calcite CaCO3 in R-3c by a hybrid's calculation of manganese's light (HSE06 ΔSCF on r²SCAN+U's structure, scaled to measurement) → emission energy Eem of Mn²⁺ 2.04 eV
Zn2SiS4 in I-42m by a hybrid's calculation of manganese's light (HSE06 ΔSCF on r²SCAN+U's structure, scaled to measurement) → emission energy Eem of Mn²⁺ 1.998 eV